formula, symmetry, system, functional, remark, result, experiment
Na3RhF6, P21/c, -, HSE06, -, theoretical band gap 4.7 eV, -
Nb2Co3Al, P4/mmm, -, PET-OMat-S (machine-learned potential), -, volume 13 Å³ per atom, -
Cu3CoF8, P1, -, r2SCAN+U, -, energy above hull 90 meV/atom; density 4.26 g/cm³, -
Fe67Ta5Si12B16 metallic glass (at.%), -, -, r²SCAN, a learned potential made the glass; this method failed its lab check, vibrational thermal conductivity at 300 K 0.78 W/(m K), -
HgZnS2, Pna2_1, +2% biaxial strain in the (001) plane, r²SCAN, -, volume 23 Å³ per atom, -
I2BrCl, Cmc2_1, -, r2SCAN+rVV10, -, energy above hull 38 meV/atom; cohesive energy 1.55 eV/atom; density 3.99 g/cm³; formation energy with spin-orbit coupling -0.127 eV/atom, -
BaB2PbO6, R-3, +1% biaxial strain in the (10-10) plane, PBEsol, -, static dielectric constant 13, -
K2O, Pnma, -, r²SCAN, -, lowest optical phonon at the zone centre (negative if imaginary) 70.82 cm⁻¹; mean lattice thermal conductivity at 300 K 1.164 W/(m K); mean lattice thermal conductivity at 300 K with a single isotope of each element 1.165 W/(m K), -
W3Re4Ir, P-6m2, -, r²SCAN, -, net magnetic moment 0.0 μB per atom, -
NiCu4Al5, P4/mmm, -, HSE06, doubtful: it includes the strain energy of another functional's geometry, formation energy -0.3 eV per atom, -
Ba2HfOS3, Immm, -0.5% biaxial strain in the (001) plane, GW (G0W0 from r2SCAN), -, theoretical smallest direct gap 3.054 eV, -
PaSbTe, P4/nmm, -, r2SCAN+rVV10, -, formation energy -0.9 eV per atom, -
BeZn2, I4/mmm, -, PBEsol, -, "Drude plasma energy (mean over directions) 8.716 eV; Drude plasma energy (in the basal plane) 8.990 eV; Drude plasma energy (along c) 8.139 eV; resistivity times mean free path, ρλ (mean over directions) 8.148 10⁻¹⁶ Ω m²; resistivity times mean free path, ρλ (in the basal plane) 7.665 10⁻¹⁶ Ω m²; resistivity times mean free path, ρλ (along c) 9.324 10⁻¹⁶ Ω m²", -
CoPO4, C2221, -, r2SCAN+U, -, energy above hull 67 meV/atom; density 2.96 g/cm³, -
WPt6Cu5, Cmmm, "neutral W vacancy, W-rich", r²SCAN, -, formation energy 1.1 eV, -
MgSi, Pnma, -, optB86b-vdW, -, volume 19 Å³ per atom, -
BaO6H4, P1, -, r²SCAN, -, formation energy -1.0 eV per atom, -
TiAl12, Im-3, -, r²SCAN, -, shear modulus 26.6 GPa; Young's modulus 72.3 GPa; Poisson ratio 0.36; density 2.81 g/cm³; hydrostatic bulk modulus 84.3 GPa; universal anisotropy index 0.37, -
SmTiGe, I4/mmm, (001) surface, r²SCAN, -, work function 2.3 eV, -
Sr3Sn2O7(100) [Cmcm]/AlAs(100) [F-43m] stack, -, -, r2SCAN+rVV10 with HSE06 band edges, -, valence offset (film less substrate) -3.04 eV; conduction offset (film less substrate) -0.89 eV, -
hcp titanium, -, -, r²SCAN, -, transverse speed of sound 3.42 km/s, "transverse speed of sound = 3.125 km/s (polycrystal, 295 K)"
Ba4Pd3Au, Pmm2, -, r²SCAN, -, mean Bader basin volume (Ba) 29.5 Å³; mean Bader basin volume (Pd) 32.9 Å³; mean Bader basin volume (Au) 35.0 Å³, -
B14As3P11, P3m1, (10-11) surface plane, r2SCAN+rVV10, may be polar, surface energy 1.9 J/m², -
Li15Pd4, I-43d, -, r²SCAN, -, nearest neighbours (Li–Pd) 2.61 Å; nearest neighbours (Li–Li) 2.69 Å, -
RhZn2, Fddd, -, r²SCAN, -, states at the Fermi level 0.39 per eV per atom, -
LiTl11Pa4F32, P1, -, PBE0, -, formation energy -3.0 eV per atom, -
LiTlPu2O8, Cmmm, -, r²SCAN, -, net magnetic moment 0.0 μB per atom, -
AuGaSeS, C2, -, PBEsol, -, hole mass (harmonic mean over directions) 0.574 m_e; shear modulus (Hill average) 10.11 GPa; Young's modulus (Hill average) 27.42 GPa; highest zone-centre vibration of the computed cell 356.2 cm⁻¹; energy of mixing from AuGaSe2 and AuGaS2 in the I-42m structure -1.906 meV/atom; Poisson's ratio (Hill average) 0.356, -
Mg15Zn, P-6m2, -, r²SCAN, -, reflectance (450 nm) 91 %; reflectance (550 nm) 92 %; reflectance (633 nm) 91 %; reflectance (650 nm) 91 %, -
RbNa4Br5, C2/m, -, r2SCAN+rVV10, -, field gradient Vzz (Rb) 2.82 ×10²¹ V/m²; field gradient's asymmetry (Rb) 0.59; quadrupole coupling size (Rb) 9.09 MHz; highest NQR line (Rb) 4.80 MHz, -
BaAgO2, P4/mmm, -, r²SCAN, -, density 6.87 g/cm³; energy above competing phases -17 meV/atom; cohesive energy 4.27 eV/atom; states at Fermi level 0.15 per eV per atom, -
Ba2Au3Ga4Ge, P-4m2, -, r²SCAN, -, unscreened plasma energy of free electrons 3.87 eV; least unscreened plasma energy over polarisations 2.15 eV; lowest plasmon 11.45 eV; plasmonic quality −ε1/ε2 at 633 nm 0.40; sunlight absorbed by an opaque piece 37 %; daylight through a 10 nm film 27 %, -